Simulation summary

MgPtIn (space group P6̄2m, hexagonal) by r²SCAN -> volume 19 Å³/atom
TiRhSi (space group P6₃/mmc, hexagonal) by r²SCAN -> volume 14 Å³/atom
ordered Mg₀.₅Hg₀.₅Se (space group C2/m, monoclinic) by MACE-MPA-0 (machine-learned potential) -> volume 27 Å³/atom
CaTcF₆ (space group R3̄, rhombohedral) by GGA-PBEsol -> volume 18 Å³/atom
Gd3Ga5O12 (space group Ia-3d) by r²SCAN -> volume 12 Å³/atom; vs lab value: volume 11.87 Å³/atom (diffraction)
Fe₂CoPtNi₂ (space group P4mm, tetragonal) by HISS (remark: doubtful: the cell isn't fully relaxed) -> volume 13 Å³/atom
Pd₆NiAu (space group P4/mmm, tetragonal), antiferromagnetic order between adjacent (001) planes by r²SCAN -> volume 15 Å³/atom
Sc₄As₃Se (space group Cmmm, orthorhombic) by r²SCAN -> volume 20 Å³/atom
Fr₄BiAsP₄ (space group Fmm2, orthorhombic) by HSE -> volume 42 Å³/atom
TaMn₂Fe₅ (space group I4/mmm, tetragonal) by r²SCAN -> volume 13 Å³/atom
GeSbAsSe₅ (space group C2/m, monoclinic) by r²SCAN+rVV10 -> volume 27 Å³/atom
Mg₄CoCu₃ (space group P4/mmm, tetragonal) by HSE -> volume 16 Å³/atom
hexagonal gallium(II) sulfide by r²SCAN+D3(BJ) -> volume 22 Å³/atom; vs lab value: volume 21.57 Å³/atom (diffraction)
HfZrIr6Ge8 (space group Cm) by GGA-PBEsol -> volume 16 Å³/atom
Zr₂Pd₂In (space group P4/mbm, tetragonal) by r²SCAN -> volume 19 Å³/atom
ZrSe3 (space group P21/m) by GFN1-xTB (tight binding) -> volume 22 Å³/atom; vs lab value: volume 23.89 Å³/atom (diffraction)
BaAs₃ (space group C2/m, monoclinic) by PET-OMAD-S (machine-learned potential) -> volume 27 Å³/atom
nickel disilicide (space group Pnnm, orthorhombic) by r²SCAN -> volume 13 Å³/atom; vs lab value: NiSi2 (Fm-3m): volume 13.17 Å³/atom (diffraction)
chalcopyrite ZnSiAs2 (space group I-42d), at 1.5 GPa by HSE -> volume 21 Å³/atom
Al₂Se₃S₂ (space group Cm, monoclinic), -2% uniaxial deformation along [010] by HSE -> volume 24 Å³/atom
Cu₂SbAsS₈ (space group C2, monoclinic) by r²SCAN+D3(BJ)-ATM+SOC -> volume 25 Å³/atom
fcc cobalt by GGA-PBEsol -> volume 10 Å³/atom; vs lab value: volume 11.13 Å³/atom (diffraction)
BiFeO(AsO₄) (space group P1̄, triclinic) by r²SCAN+U -> volume 14 Å³/atom
Zr₄NbN₅ (space group I4/m, tetragonal) by r²SCAN -> volume 12 Å³/atom